Computed values

compound, space group, system, experiment, functional, result
WN2, "P-6m2, No. 187", "(10-10) biaxial strain, ε = +1.2%", unstrained WN2 (R-3m): volume 13.18 Å³/atom (diffraction), PET-OMAD-S (machine-learned potential), average volume per atom 9.6 A^3/atom
VO2, "Pnma, No. 62", -, -, r2SCAN+U, electron effective mass 1.50 m₀
Rb2TaBr4Cl2, C2/m, -, -, r2SCAN+rVV10, mean Bader basin volume V_Bader of Rb 28.1 Å³; mean Bader basin volume V_Bader of Ta 13.1 Å³; mean Bader basin volume V_Bader of Br 36.0 Å³; mean Bader basin volume V_Bader of Cl 30.0 Å³
Zn3Ba2F10, "C2/m, No. 12", -, -, r2SCAN, B/G 2.53; compressional wave velocity 4.66 km/s; transverse speed of sound 2.37 km/s; mean sound velocity vm 2.66 km/s; ΘD 332 K; lower limit of lattice thermal conductivity 0.92 W/mK